Simulation summary

DFT-r2SCAN run on Ga5Al7O16 (space group P6_3/mmc, hexagonal) finished: shear modulus G = 82 GPa, E-modulus = 209 GPa
DFT-r2SCAN run on BaPtZn2 (space group R3m) finished: shear modulus G = 19.7 GPa, E-modulus = 53.3 GPa, Poisson's ratio σ = 0.35, mass density = 7.95 g/cc, bulk modulus −V(∂P/∂V) = 56.8 GPa, universal anisotropy = 1.8
DFT-r2SCAN run on Au2O3 (space group Fdd2, orthorhombic) finished: shear modulus G = 45 GPa, E-modulus = 119 GPa
DFT-r2SCAN run on Cu2V2O7 (space group C2/c, monoclinic) finished: shear modulus G = 29.1 GPa, E-modulus = 73.5 GPa, Poisson's ratio σ = 0.26, mass density = 4.26 g/cc, bulk modulus −V(∂P/∂V) = 17.1 GPa, universal anisotropy = 14; vs experiment: density 3.869 g/cm³ (β (ziesite), calculated from X-ray cell), bulk modulus 53.9 GPa (single crystal, single-crystal X-ray diffraction in helium)
DFT-r2SCAN run on Cu2ZnSnSe3S (space group P1, triclinic) finished: shear modulus G = 28.2 GPa, E-modulus = 74.1 GPa, Poisson's ratio σ = 0.32, mass density = 5.42 g/cc, bulk modulus −V(∂P/∂V) = 67.0 GPa, universal anisotropy = 0.88
DFT-PBEsol run on Nb3Cr3N (space group Fd-3m, cubic) finished: shear modulus G = 111 GPa, E-modulus = 291 GPa
r²SCAN+rVV10 run on C30H22Cl4CuN8O4 (space group P-1) finished: shear modulus G = 7.8 GPa, E-modulus = 19.9 GPa, Poisson's ratio σ = 0.27, mass density = 1.76 g/cc, bulk modulus −V(∂P/∂V) = 12.5 GPa, universal anisotropy = 4.4
DFT-r2SCAN run on Ti2Rh3Sn2 (space group R3m) finished: shear modulus G = 23.8 GPa, E-modulus = 68.2 GPa, Poisson's ratio σ = 0.43, mass density = 8.92 g/cc, bulk modulus −V(∂P/∂V) = 171 GPa, universal anisotropy = 38
DFT-r2SCAN run on Zr4N (space group Cmce, orthorhombic) finished: shear modulus G = 63.6 GPa, E-modulus = 162 GPa, Poisson's ratio σ = 0.27, mass density = 6.44 g/cc, bulk modulus −V(∂P/∂V) = 117 GPa, universal anisotropy = 0.48
DFT-r2SCAN run on Ti4ZnGa3 (space group Fmmm, orthorhombic) finished: shear modulus G = 69.2 GPa, E-modulus = 176 GPa, Poisson's ratio σ = 0.27, mass density = 6.30 g/cc, bulk modulus −V(∂P/∂V) = 127 GPa, universal anisotropy = 1.2
DFT-r2SCAN run on ZrNb4Mo (space group C2/m, monoclinic) finished: shear modulus G = 31.5 GPa, E-modulus = 89.0 GPa, Poisson's ratio σ = 0.41, mass density = 8.46 g/cc, bulk modulus −V(∂P/∂V) = 164 GPa, universal anisotropy = 3.5
DFT-r2SCAN run on LiLa(CN2)2 (space group P2_1/m, monoclinic) finished: shear modulus G = 27.9 GPa, E-modulus = 75.3 GPa, Poisson's ratio σ = 0.35, mass density = 3.67 g/cc, bulk modulus −V(∂P/∂V) = 81.4 GPa, universal anisotropy = 0.98
r²SCAN+U+rVV10 run on Cu3Cr2F17 (space group C2/m, monoclinic) finished: shear modulus G = 31 GPa, E-modulus = 74 GPa
DFT-r2SCAN run on SrGa2 (space group P6/mmm, hexagonal) finished: shear modulus G = 36.8 GPa, E-modulus = 87.8 GPa
DFT-r2SCAN run on Sc7ZrO4 (space group P1) finished: shear modulus G = 64 GPa, E-modulus = 163 GPa
DFT-r2SCAN run on PrCuIn (space group P-62m, hexagonal) finished: shear modulus G = 30.7 GPa, E-modulus = 80.7 GPa, Poisson's ratio σ = 0.31, mass density = 7.74 g/cc, bulk modulus −V(∂P/∂V) = 72.3 GPa, universal anisotropy = 1.3
DFT-r2SCAN run on RhPd2As6 (space group P2_1/c, monoclinic) finished: shear modulus G = 73 GPa, E-modulus = 184 GPa
DFT-r2SCAN run on HoAl3C3 (space group P6_3/mmc, hexagonal) finished: shear modulus G = 149 GPa, E-modulus = 347 GPa, Poisson's ratio σ = 0.16, mass density = 5.39 g/cc, bulk modulus −V(∂P/∂V) = 170 GPa, universal anisotropy = 0.02
DFT-r2SCAN run on MgZn2Se2S (space group P3m1, trigonal) finished: shear modulus G = 26 GPa, E-modulus = 68 GPa
DFT-r2SCAN run on MgAuAl2 (space group Cmcm, orthorhombic) finished: shear modulus G = 43.4 GPa, E-modulus = 113 GPa, Poisson's ratio σ = 0.30, mass density = 6.37 g/cc, bulk modulus −V(∂P/∂V) = 95.6 GPa, universal anisotropy = 0.76
DFT-r2SCAN run on Ca5Ni4 (space group C2/m) finished: shear modulus G = 18.5 GPa, E-modulus = 47.8 GPa, Poisson's ratio σ = 0.29, mass density = 3.50 g/cc, bulk modulus −V(∂P/∂V) = 36.4 GPa, universal anisotropy = 1.5
DFT-r2SCAN run on Mn4Fe3Al (space group Immm, orthorhombic) finished: shear modulus G = 71 GPa, E-modulus = 175 GPa
r²SCAN+rVV10 run on PbCl4 (space group C2/c, monoclinic) finished: shear modulus G = 5.7 GPa, E-modulus = 14.4 GPa, Poisson's ratio σ = 0.25, mass density = 3.93 g/cc, bulk modulus −V(∂P/∂V) = 9.8 GPa, universal anisotropy = 1.8
DFT-r2SCAN run on YAg7Al5 (space group Imm2, orthorhombic) finished: shear modulus G = 43.4 GPa, E-modulus = 114 GPa, Poisson's ratio σ = 0.31, mass density = 7.18 g/cc, bulk modulus −V(∂P/∂V) = 101 GPa, universal anisotropy = 0.38
DFT-r2SCAN run on Mn2O(PO4) (space group C2/c, monoclinic) finished: shear modulus G = 61 GPa, E-modulus = 161 GPa
DFT-r2SCAN run on SrIr2Zn5 (space group Immm, orthorhombic) finished: shear modulus G = 26.1 GPa, E-modulus = 66.7 GPa, Poisson's ratio σ = 0.28, mass density = 8.67 g/cc, bulk modulus −V(∂P/∂V) = 49.2 GPa, universal anisotropy = 1.2
r²SCAN+U run on MgCrSi2O6 (space group C2/c, monoclinic) finished: shear modulus G = 59.8 GPa, E-modulus = 152 GPa, Poisson's ratio σ = 0.27, mass density = 3.48 g/cc, bulk modulus −V(∂P/∂V) = 101 GPa, universal anisotropy = 1.1; vs experiment: bulk modulus 133 GPa (clinopyroxene HP-C2/c, high-pressure phase)
DFT-r2SCAN run on HfTiAl (space group P-3m1, trigonal) finished: shear modulus G = 60 GPa, E-modulus = 153 GPa
DFT-r2SCAN run on Zr2Fe2In (space group Cmmm, orthorhombic) finished: shear modulus G = 48.0 GPa, E-modulus = 125 GPa, Poisson's ratio σ = 0.31, mass density = 7.44 g/cc, bulk modulus −V(∂P/∂V) = 107 GPa, universal anisotropy = 2.1
DFT-r2SCAN run on Mg3IrAl3Ge2 (space group P-62m, hexagonal) finished: shear modulus G = 36.9 GPa, E-modulus = 97.2 GPa, Poisson's ratio σ = 0.32, mass density = 5.21 g/cc, bulk modulus −V(∂P/∂V) = 88.2 GPa, universal anisotropy = 0.26
DFT-r2SCAN run on hexagonal Y2O2S (space group P-3m1, trigonal) finished: shear modulus G = 71 GPa, E-modulus = 179 GPa
r²SCAN+U run on BiNiB3O7 (space group Aem2) finished: shear modulus G = 106 GPa, E-modulus = 260 GPa, Poisson's ratio σ = 0.23, mass density = 6.20 g/cc, bulk modulus −V(∂P/∂V) = 160 GPa, universal anisotropy = 0.22